Simulation summary

With r²SCAN with HSE06 band edges, we obtain for a Se-on-P substitution in MoFe2P12 (space group Pbcn, no. 60) (defect on 8d at 0.09, 0.44, 0.36, under the growth conditions where it forms most easily) (remark: further charges may be stable) a formation energy E_f of the defect with charge +1 for a Fermi level at the top of the valence band of 0.38 eV and a formation energy E_f of the defect with charge 0 for a Fermi level at the top of the valence band of 1.00 eV.
Calculations on an Al-on-Ti substitution in BaMg3TiN4 (space group Cm, no. 8) with HSE06 (remark: further charges may be stable) yield an acceptor ionization energy (0/-) of 0.45 eV and a (0/-) level's depth below the conduction band minimum of 2.88 eV.
With r2SCAN, we obtain for HfAg2Zn9 (space group R-3m, no. 166) an elastic shear modulus of 36.1 GPa, a Young's modulus of 97.2 GPa, a Poisson's coefficient ν of 0.34, a mass density of 8.98 g/cm³, a bulk modulus under hydrostatic loading of 104 GPa and a universal elastic anisotropy index of 1.1.
Calculations on Y4CoSn8 (space group Pmm2) with r2SCAN yield an energy above hull (E_hull) of 27 meV per atom, an E_coh of 4.20 eV per atom, a mass density of 6.98 g/cm³ and a formation energy with SOC of -0.564 eV per atom.
With r²SCAN + spin-orbit coupling, we obtain for KTlSn2Br6 (space group R3, no. 146) an energy separation of the spin-split valence bands of 30 meV, a valence-band spin-splitting constant of 0.42 eV Å, a conduction-band spin splitting of 130 meV and a conduction-band spin-splitting coefficient α of 0.84 eV Å.
With r2SCAN, we obtain for Zr4AuInN2 (space group P-6m2, no. 187) a hyperbolic bandwidth of 0.00 eV and an average interband ε₂ between 800 and 2500 nm of 34.
Calculations on the junction between Pb0.5Ba0.5SnO3 and LaInO3 on LaInO3(001) with a dielectric-dependent hybrid + spin-orbit coupling yield a hole barrier from Pb0.5Ba0.5SnO3 into LaInO3 of -0.124 eV, a calculated energy gap of Pb0.5Ba0.5SnO3 of 2.972 eV and a calculated energy gap of LaInO3 of 4.780 eV.
Calculations on (In2O3)0.587(SiO2)0.286(SnO2)0.127 glass with r²SCAN+rVV10 (remark: a learned potential made the glass; this method failed its lab check; its conductivities tend to be low) yield a κ_AF at 300 K of 0.705 W/(m·K) and a thermal diffusivity at 300 K of 0.294 mm²/s.
Calculations on CeNpN3 (space group Pnma, no. 62) with r2SCAN yield a g(E_F) of 0.46 per eV per atom.
With r2SCAN, we obtain for RaF2 (space group Fm-3m) (at 300 K) a κ_L of 8.6 W/(m·K), an isotopically pure κ_ph of 8.6 W/(m·K), a polycrystalline lattice thermal conductivity (100 nm grain size) of 4.9 W/(m·K), a lattice thermal diffusivity of 4.8 mm²/s, a C_V/V of 1.79 MJ/(m³ K) and an anharmonic phonon line width in % of frequency (heat-capacity-weighted average) of 2.4.
With r2SCAN, we obtain for Ba8ZnGa2 (space group C2/m, no. 12) a site-projected magnetic moment of Zn of -0.22 μ_B and a site-projected magnetic moment of Ga of -0.11 μ_B.
In the lab, CaCoGe2O6 (C2/c) shows an ordered moment of 3.28 μB (for Co, 1.4 K, neutron powder diffraction). With r²SCAN+U, we obtain for pyroxene CaCoGe2O6 a max. atomic moment of 2.62 μ_B, a saturation magnetic polarisation J_s of 0.00 T and an energy of the lowest non-ferromagnetic order relative to the ferromagnetic state of -3 meV per magnetic atom.
Calculations on Rb3K3SrI8 (space group R-3m, no. 166) with r²SCAN shifted to the HSE06 gap + spin-orbit coupling yield a RI (long-wavelength limit) of 1.71, a high-frequency relative permittivity of 2.93, a refractive index at 589 nm of 1.75, an optical birefringence (λ → ∞) of 0.002, a birefringence Δn at 589 nm of 0.003 and an Abbe number of 26.
Calculations on Nb2BeGe (space group P21/m, no. 11) with r2SCAN yield a reflectance (λ = 450 nm) of 47 %, a reflectance (λ = 550 nm) of 49 %, a reflectance (λ = 633 nm) of 51 % and a reflectance (λ = 650 nm) of 52 %.
Calculations on Ga4GeSb2Te (space group I-42m, no. 121) with Boltzmann equation in the hybrid HSE06 yield a wave-like tunneling fraction of κ_L at 300 K from the Boltzmann transport equation with HSE06 of 0.70 %, a κ_ph anisotropy ratio (max/min, 300 K, HSE06-BTE) of 1.12, a smallest principal value of the lattice thermal conductivity tensor at 300 K (HSE06) of 12.01 W/(m·K), a mean relative phonon linewidth at 300 K (BTE, HSE06) of 0.73 % and an average lattice thermal conductivity at 300 K from the Boltzmann transport equation (HSE06) of 12.99 W/(m·K).
With r²SCAN+rVV10, we obtain for InGaSeS2 (space group Cmc21, no. 36) (calculated at 300 K) a median speed of the phonons responsible for heat conduction along the hardest heat-flow direction of 1.4 km/s and a median lifetime of heat-carrying phonons along the direction of lowest thermal conductivity of 72 ps.
Calculations on NiCu3 (space group Pmmm, no. 47) with r2SCAN yield an interband part of Im ε(ω) at a photon energy of 3 eV of 9.5 and an interband part of Im ε(ω) at a photon energy of 5 eV of 5.5.
Calculations on Cs3AgSn2Cl9 (space group P-3m1) with r²SCAN+rVV10 yield a 5p orbital population per Sn atom (occupied states) of 1.5, a 3p orbital population per Cl atom (occupied states) of 5.6 and a chlorine 3p band centre (filled states only, Fermi level at zero) of -3.63 eV.
With r²SCAN+rVV10, we obtain for P63/mmc AuSn(0001) on P4/nmm CaHCl(001) a shortest distance across the interface of 3.50 Å and an interfacial dipole of -0.03 eV.
Calculations on PbPd(IO3)4 (space group P1) with r2SCAN yield a NN I–O separation of 1.80 Å, a NN Pd–O separation of 1.99 Å and a NN Pb–O separation of 2.56 Å.
With r2SCAN, we obtain for LaIrAuSn2 (space group P21/m, no. 11) a bare Drude plasma energy of 4.53 eV, a minimum unscreened ħω_p over polarizations of 3.21 eV, an energy of the lowest plasmon mode of 13.49 eV, a plasmonic FOM (−Re ε/Im ε) at 633 nm of 0.11, a solar absorptance of an opaque sample of 43 % and a visible light transmission (VLT) through a 10 nm film of 34 %.
With HSE06, we obtain for a Sn-on-In substitution adjacent to a Zn-on-In substitution in zincblende InP (space group F-43m, no. 216) a pair binding energy (energy cost of separating the pair) for (Sn(In)-Zn(In))^0 formed from Sn(In)^+ + Zn(In)^- of 0.30 eV.
Calculations on Zr3MoRu2 (space group P4/mmm, no. 123) with r2SCAN yield a mass density of 8.932 g/cm³, an average nearest-neighbor distance of 2.837 Å, an a-axis lattice constant of 3.270 Å, a c-axis length of 9.939 Å and a Zr-site bond length averaged over the 8 nearest neighbours of 2.845 Å.
With rVV10, we obtain for Hf2TiSeS5 (space group P1) a compression modulus of 40 GPa.
With r²SCAN+D4, we obtain for TaSe2 (space group Pmma, no. 51) an E_form of -0.89 eV per atom.
With r2SCAN, we obtain for RbCuUS4 (space group P-1, no. 2) an E_form of -1.25 eV per atom.
Calculations on Rb2PdAsP (space group P21/m, no. 11) (under biaxial strain of -1.2% in the (001) plane) with r2SCAN yield a softest optical mode frequency at q = 0 (negative if unstable) of 53.64 cm-1.
With mBEEF, we obtain for ordered Hf1.5Zr0.5Rh (space group P4mm, no. 99) a density of states N(E) averaged over approximately E_F ± 0.4 eV of 0.716 states/eV per atom.
Calculations on Co2NiPdN (space group P4/mmm) with r²SCAN + spin-orbit coupling yield a spin-only saturation magnetization μ₀M_s of 0.98 T.
Calculations on LiHfNO (space group Pmmn, no. 59) with PBEsol (remark: without LO-TO splitting) yield a top zone-centre optical mode of 627 cm-1.
With r2SCAN, we obtain for ordered In0.5Ga0.5F2 (space group C2/c, no. 15) a compression modulus of 40 GPa.
With HSE06, we obtain for Ra2CoB6O12 (space group R-3) a max abs(m) in Co atomic spheres of 2.69 μ_B.